Simulation summary

Crystal  Space group  Method  Volume [Å³/atom]  observed
KAgMg2F6  I-42m  r2SCAN meta-GGA  12.2  -
barium yttrium tantalate  I4/m  r2SCAN meta-GGA  15.1  -
Li5PSe4Cl2  Amm2  r2SCAN meta-GGA  20.7  -
tantalum dioxide bromide  Cmcm  r2SCAN+D4  17.4  -
WC-type vanadium(III) nitride  -  r2SCAN meta-GGA  8.5  VN (Fm-3m): volume = 8.79 Å³/atom (diffraction)
Mn<sub>2</sub>NiP  P4/nmm  r2SCAN+rVV10  11.5  -
Rb<sub>2</sub>TlI<sub>3</sub>  P-3m1  r2SCAN meta-GGA  48.4  -
wurtzite AlP  P63mc  rVV10  21.0  -